{"compound": "Sr2CoWO6", "space_group": "P-1, #2", "observed": "Sr2CoWO6 (I4/m): highest zone-centre phonon = 850 cm⁻¹ (powder, 295 K, unpolarised Raman scattering)", "method": "r²SCAN+U", "remark": "without LO-TO splitting", "ω_max(Γ) [cm⁻¹]": 842}
{"compound": "MgAg2Te2", "space_group": "P-3m1, #164", "method": "PET-OMAD-S (machine-learned potential)", "remark": "without LO-TO splitting", "ω_max(Γ) [cm⁻¹]": 194}
{"compound": "15R-ZnS", "system": "-4.5% uniaxial strain along [1-100]", "observed": "unstrained ZnS (F-43m): highest zone-centre phonon = 277 cm⁻¹ (Raman scattering at room temperature)", "method": "GGA-PBEsol", "remark": "without LO-TO splitting", "ω_max(Γ) [cm⁻¹]": 345}
{"compound": "Ga2AlAs3", "space_group": "I-4m2, #119", "method": "r²SCAN", "remark": "without LO-TO splitting", "ω_max(Γ) [cm⁻¹]": 381}
{"compound": "CdLa3O", "space_group": "Pm-3m", "method": "GGA-PBEsol", "remark": "without LO-TO splitting", "ω_max(Γ) [cm⁻¹]": 361}
{"compound": "AlP", "space_group": "P4_2/mnm, #136", "system": "-1.5% uniaxial strain along [001]", "method": "r²SCAN", "remark": "without LO-TO splitting", "ω_max(Γ) [cm⁻¹]": 473}
{"compound": "Cu2(PO4)(OH)", "space_group": "P21/c", "observed": "Cu2(PO4)(OH) (Pnnm): highest zone-centre phonon = 3470 cm⁻¹ (powder, FTIR transmission)", "method": "r²SCAN", "remark": "without LO-TO splitting", "ω_max(Γ) [cm⁻¹]": 3621}
{"compound": "TiCuB", "space_group": "Cmcm", "system": "-0.75% biaxial strain in the (001) plane", "method": "r²SCAN", "remark": "without LO-TO splitting", "ω_max(Γ) [cm⁻¹]": 860}
{"compound": "Pb2UTeO8", "space_group": "P2_1/c, #14", "method": "r²SCAN", "remark": "without LO-TO splitting", "ω_max(Γ) [cm⁻¹]": 782}
{"compound": "InSb-I", "system": "+1% biaxial strain in the (001) plane", "observed": "unstrained InSb (F-43m): highest zone-centre phonon = 179.5 cm⁻¹ (300 K, THz-TDS and far-FTIR reflectivity)", "method": "GGA-PBEsol", "remark": "without LO-TO splitting", "ω_max(Γ) [cm⁻¹]": 171}
{"compound": "NbTi2Te6", "space_group": "C2/m", "method": "rVV10", "remark": "without LO-TO splitting", "ω_max(Γ) [cm⁻¹]": 248}
{"compound": "Bi14Mo5O36", "space_group": "C2", "method": "r²SCAN", "remark": "without LO-TO splitting", "ω_max(Γ) [cm⁻¹]": 899}
{"compound": "Mg2PdAu8", "space_group": "C2/m, #12", "method": "EAM (force field)", "remark": "without LO-TO splitting", "ω_max(Γ) [cm⁻¹]": 303}
{"compound": "Mg2As2O7", "space_group": "C2/m, #12", "system": "at 15 GPa", "observed": "Mg2As2O7 (C2/m) at ambient pressure: highest zone-centre phonon = 1006 cm⁻¹ (powder, highest infrared absorption maximum)", "method": "HSE", "remark": "without LO-TO splitting", "ω_max(Γ) [cm⁻¹]": 1116}
{"compound": "Pt2Al", "space_group": "P6_3/mmc, #194", "method": "PET-OMat-S (machine-learned potential)", "remark": "without LO-TO splitting", "ω_max(Γ) [cm⁻¹]": 311}
{"compound": "La2(SeO3)3", "space_group": "Pnma, #62", "method": "r²SCAN", "remark": "without LO-TO splitting", "ω_max(Γ) [cm⁻¹]": 847}
{"compound": "BeOsSi", "space_group": "I4mm", "method": "GGA-PBEsol", "remark": "without LO-TO splitting", "ω_max(Γ) [cm⁻¹]": 581}
{"compound": "Y4FeGa12", "space_group": "Im-3m, #229", "method": "r²SCAN", "remark": "without LO-TO splitting", "ω_max(Γ) [cm⁻¹]": 235}
{"compound": "Sc3Ni2Zn", "space_group": "P4/mmm, #123", "system": "+2.4% biaxial strain in the (100) plane", "method": "HSE", "remark": "without LO-TO splitting", "ω_max(Γ) [cm⁻¹]": 257}
{"compound": "Sr2ZnTiS5", "space_group": "Cmc2_1, #36", "method": "r²SCAN", "remark": "has imaginary modes; without LO-TO splitting", "ω_max(Γ) [cm⁻¹]": 363}
{"compound": "BaNb6O16", "space_group": "Amm2", "method": "MACE-MPA-0 (machine-learned potential)", "remark": "without LO-TO splitting", "ω_max(Γ) [cm⁻¹]": 830}
{"compound": "chalcopyrite ZnGeP2", "observed": "highest zone-centre phonon = 399 cm⁻¹ (optical phonon spectroscopy)", "method": "LAK", "remark": "without LO-TO splitting", "ω_max(Γ) [cm⁻¹]": 391}
{"compound": "Mg2CdZnO4", "space_group": "I-42m", "system": "+0.8% biaxial strain in the (001) plane", "method": "r²SCAN+D3(BJ)", "remark": "without LO-TO splitting", "ω_max(Γ) [cm⁻¹]": 535}
{"compound": "In4GaAs4Sb", "space_group": "I-4m2, #119", "system": "+1.5% biaxial strain in the (001) plane, other dimensions held", "method": "GGA-PBEsol", "remark": "without LO-TO splitting", "ω_max(Γ) [cm⁻¹]": 225}
{"compound": "Cs2NaLuI6", "space_group": "Fm-3m, #225", "method": "GGA-PBEsol", "remark": "without LO-TO splitting", "ω_max(Γ) [cm⁻¹]": 152}
{"compound": "C6H12MgO14P2", "space_group": "P-1, #2", "method": "r²SCAN+rVV10", "remark": "without LO-TO splitting", "ω_max(Γ) [cm⁻¹]": 3663}
{"compound": "LuAuAg", "space_group": "I4mm, #107", "method": "MACE-MPA-0 (machine-learned potential)", "remark": "without LO-TO splitting", "ω_max(Γ) [cm⁻¹]": 137}
{"compound": "Ti2Pt2NiCuAl2", "space_group": "P-4m2", "system": "-3% uniaxial strain along [001]", "method": "r²SCAN", "remark": "without LO-TO splitting", "ω_max(Γ) [cm⁻¹]": 356}
{"compound": "Sr2Ca2IBr7", "space_group": "Cm", "method": "rVV10", "remark": "without LO-TO splitting", "ω_max(Γ) [cm⁻¹]": 211}
{"compound": "LaAgCdSb2", "space_group": "P3m1, #156", "system": "+1.5% shear strain between [11-20] and [1-100]", "method": "GGA-PBEsol", "remark": "without LO-TO splitting", "ω_max(Γ) [cm⁻¹]": 149}
{"compound": "Ba2InSbO", "space_group": "P2_1/m, #11", "method": "r²SCAN+rVV10", "remark": "without LO-TO splitting", "ω_max(Γ) [cm⁻¹]": 393}
{"compound": "Sc2Se3", "space_group": "Immm, #71", "system": "-0.5% uniaxial strain along [010]", "method": "GGA-PBEsol", "remark": "without LO-TO splitting", "ω_max(Γ) [cm⁻¹]": 277}